Calculations on Ti4CoN2 (#63) with DFT-r2SCAN yield a d ln M/d ln V of 5.26 and a bulk modulus of 215 GPa.

Calculations on Ni5Zn3 (Cmmm) with DFT-r2SCAN yield a d ln M/d ln V of 2.20 and a bulk modulus of 180 GPa.

Calculations on LaHf2Ni9 (#166) with DFT-r2SCAN yield a d ln M/d ln V of 4.20 and a bulk modulus of 171 GPa.

Calculations on ZrCr2CP (Cmcm) with DFT-r2SCAN yield a d ln M/d ln V of 4.22 and a bulk modulus of 188 GPa.

Calculations on MnPd4Zn5 (#123) with DFT-r2SCAN yield a d ln M/d ln V of 0.63 and a bulk modulus of 139 GPa.

With DFT-r2SCAN, we obtain for Ba2GdO4 (I4/mmm) a d ln M/d ln V of 0.24 and a bulk modulus of 86.7 GPa.

Calculations on Ca5Ga2Si (#140) with DFT-r2SCAN yield a d ln M/d ln V of -0.51 and a bulk modulus of 36.0 GPa.

Calculations on CrAl2 (Pnma) with DFT-r2SCAN yield a d ln M/d ln V of 1.04 and a bulk modulus of 100 GPa.

Calculations on Ti8Bi9 (#129) with DFT-r2SCAN yield a d ln M/d ln V of 5.24 and a bulk modulus of 71.8 GPa.

With r²SCAN+U, we obtain for NiIr2O6 (#150) a d ln M/d ln V of 1.66 and a bulk modulus of 236 GPa.

Calculations on Mn3FeN4 (#121) with DFT-r2SCAN yield a d ln M/d ln V of 0.90 and a bulk modulus of 155 GPa.

With r²SCAN+rVV10, we obtain for Nb4MoSe9S (#160) a d ln M/d ln V of 0.93 and a bulk modulus of 36.1 GPa.

With r²SCAN+U, we obtain for Mg10FeO11 (P-1) a d ln M/d ln V of 0.00 and a bulk modulus of 168 GPa.

Calculations on FeAgGa (P4/nmm) with DFT-r2SCAN yield a d ln M/d ln V of 0.52 and a bulk modulus of 118 GPa.

Calculations on Ba4LaPt3O12 (#12) with DFT-r2SCAN yield a d ln M/d ln V of 0.33 and a bulk modulus of 100 GPa.

With DFT-r2SCAN, we obtain for SrRuO3 (R-3c) a d ln M/d ln V of 0.06 and a bulk modulus of 190 GPa. Experimentally, SrRuO3 (orthorhombic perovskite, Pnma) has a bulk modulus of 192 GPa (powder, 300 K, high-pressure XRD equation of state).

Calculations on LaMnRuGe2 (#119) with DFT-r2SCAN yield a d ln M/d ln V of 0.85 and a bulk modulus of 108 GPa.

With DFT-r2SCAN, we obtain for SrFe4P12 skutterudite a d ln M/d ln V of 4.89 and a bulk modulus of 148 GPa.

With DFT-r2SCAN, we obtain for YHfCu2Ga2 (#187) a d ln M/d ln V of 0.06 and a bulk modulus of 105 GPa.

Calculations on Sc2Co12P7 (#174) with DFT-r2SCAN yield a d ln M/d ln V of 1.90 and a bulk modulus of 216 GPa.

With DFT-r2SCAN, we obtain for FeCuSb (#129) a d ln M/d ln V of 0.58 and a bulk modulus of 106 GPa.

With DFT-r2SCAN, we obtain for FeNiPd4 (#65) a d ln M/d ln V of 0.11 and a bulk modulus of 185 GPa.

Calculations on GaVF4 (C2/c) with r²SCAN+U yield a d ln M/d ln V of -0.02 and a bulk modulus of 36.2 GPa.

With DFT-r2SCAN, we obtain for ScNbGe (#129) a d ln M/d ln V of 0.68 and a bulk modulus of 120 GPa.